Computed values

Within LDA, a two-dimensional crystal of Ge2SSe in No. 11 (1 monolayer) is found to have a cleavage energy of 0.5 J/m².
Within an independent-particle absorption spectrum (r²SCAN, shifted to HSE06's gap), Sb2O2BrCl in P-1 is found to have a calculated height of the onset of absorption above the band gap of 0.01 eV.
Cs2AgF6 in Cmc21 was studied in r2SCAN, where its density equals 4.57 g/cm³ and its cohesive energy equals 3.09 eV/atom.
Within r2SCAN, Nb5LaK2O15 in No. 127 (remark: without LO-TO splitting) is found to have a top optical phonon of 926 cm⁻¹.
Within optB88-vdW, Au3AgMg4Sb4 in No. 215 is found to have a density of states within about 0.4 eV of the Fermi level of 0.161 states/eV per atom.
niobium monophosphide (NbP) in No. 109 was studied in PBEsol (remark: without LO-TO splitting), where its top optical phonon equals 391 cm⁻¹. As measured, NbP (I41md) has a highest zone-centre phonon of 391 cm⁻¹ (single crystal, Raman at room temperature).
Within PBEsol, Cu2AgIr in No. 123 is found to have an energy of formation of 0.2 eV per atom.
Tl2SnF6 in P-3m1 was studied in r2SCAN, where its density equals 7.02 g/cm³, its energy above competing phases equals -56 meV/atom and its cohesive energy equals 3.88 eV/atom.